PET-MAD-S 1.6 (machine-learned potential) run on zinc-blende BP in F-43m, -1.5% biaxial strain in the (111) plane finished: average volume per atom = 11.4 Å^3/atom; vs measured: unstrained BP (F-43m): volume 11.68 Å³/atom (diffraction)
DFT (PBEsol) run on rock-salt potassium bromide finished: average volume per atom = 35.2 Å^3/atom; vs measured: volume 35.94 Å³/atom (diffraction)
r2SCAN meta-GGA run on Ac1 Bi1 Te1 in I4/mmm, no. 139 finished: average volume per atom = 35.7 Å^3/atom
DFT (PBEsol) run on Ge1 Zr3 in Cmcm, no. 63 finished: average volume per atom = 20.5 Å^3/atom
HSE06 hybrid DFT run on Cu1 F5 Rb2 in P4/mmm, no. 123 finished: average volume per atom = 18.9 Å^3/atom
r2SCAN meta-GGA run on B1 Be2 Cu1 Te4 in I-4, no. 82 finished: average volume per atom = 22.2 Å^3/atom
r2SCAN+rVV10 run on Na1 Sc4 Se5 in R-3m, no. 166 finished: average volume per atom = 21.2 Å^3/atom
DFT (PBE) run on CsCl-type MgRh in Pm-3m, no. 221 finished: average volume per atom = 15.3 Å^3/atom; vs measured: volume 14.88 Å³/atom (diffraction)
r2SCAN meta-GGA run on N8 W5 Zn3 in R3m, no. 160 finished: average volume per atom = 10.1 Å^3/atom
DFT (PBE) run on C2 Hf2 Nb2 Te3 in P-6m2, no. 187 finished: average volume per atom = 20.7 Å^3/atom
r2SCAN+U run on Fe1 Mg1 Mo2 O8 in P1, no. 1 finished: average volume per atom = 11.1 Å^3/atom
PET-OMAD-S (machine-learned potential) run on F6 K2 Mg1 Zn1 in Fm-3m, no. 225 finished: average volume per atom = 13.0 Å^3/atom